r2SCAN run on BaRhIrSn2 (I-4m2), -1.2% biaxial strain in the (100) plane finished: V/N = 23.8 Å3/atom
r2SCAN run on EuLu2F8 (No. 12) finished: effective mass of electrons = 0.60 m0
r2SCAN run on Au4Al (No. 198), (111)-oriented surface, terminated by 3 Au, with 3 Au and Al beneath and, on the other side, terminated by 3 Au, with 3 Au and 3 Al beneath finished: mean surface energy γ = 0.91 J m⁻², average isotropic surface stress (positive = tensile) = 1.7 N/m
rMGGAC run on CrPt3 (Pm-3m), on the lattice of CrAu3 finished: DOS within ~0.2 eV of EF = 1.587 states/eV per atom, mean magnitude of the group velocity on the Fermi surface = 2.787 10⁵ m/s, electron spin polarization in an energy window around EF = 43.45 %, largest on-site spin moment = 3.581 Bohr magnetons; vs experiment: unstrained CrPt3 (Pm-3m): ordered moment = 2.88 μB (for Cr, polarized neutron diffraction)